Compound; Space group; Case; Method; Remark; Result; observed
CsLiHfSe2S; #63; -; r2SCAN meta-GGA; -; "crystallographic density Dx 5.37 g cm⁻³; cohesion energy 4.40 eV/atom"; -
CdSi2; #164; -; GGA-PBEsol; -; "crystallographic density Dx 4.859 g cm⁻³; mean nearest-neighbour distance 2.533 Å; a-axis lattice constant 3.704 Å; c-axis length 4.849 Å; mean bond length between the Cd site and its 6 nearest neighbours 2.877 Å"; -
Zr3N2; #70; -; r2SCAN meta-GGA; -; total magnetic moment per atom 0.00 μB per atom; -
Ca6Tl5F2; #139; wavelength: 633, thickness: 10; r²SCAN+rVV10, from the optical spectrum; -; free-carrier plasma frequency ωp 5.15 eV; -
La2O(CN2)2; C2/c; -; r²SCAN+rVV10; -; formation energy per atom -1.52 eV/atom; -
Ta2ReTc; Fm-3m; -; phonons alone in r²SCAN, at 300 K; -; electron mean free path at 300 K 48.8 nm; -
InGaB2N4; #82; -; GGA-PBE; doubtful: it includes the strain energy of another functional's geometry; formation energy per atom -0.35 eV/atom; -
SrAl2H2; #164; -; GGA-PBEsol; -; total magnetic moment per atom 0.00 μB per atom; -
Li2TiTeO6; #34; -; r2SCAN meta-GGA; -; total magnetic moment per atom 0.00 μB per atom; -
Sr3Mn2As2Te2; #166; -; r2SCAN meta-GGA; -; "crystallographic density Dx 4.89 g cm⁻³; cohesion energy 3.84 eV/atom"; -
CuGaS2; #8; -; HSE06 hybrid DFT; -; volume 19.0 A^3/atom; CuGaS2 (I-42d): volume = 18.72 Å³/atom (diffraction)
ZrSeS; #11; -; r²SCAN+rVV10; -; formation energy per atom -1.68 eV/atom; -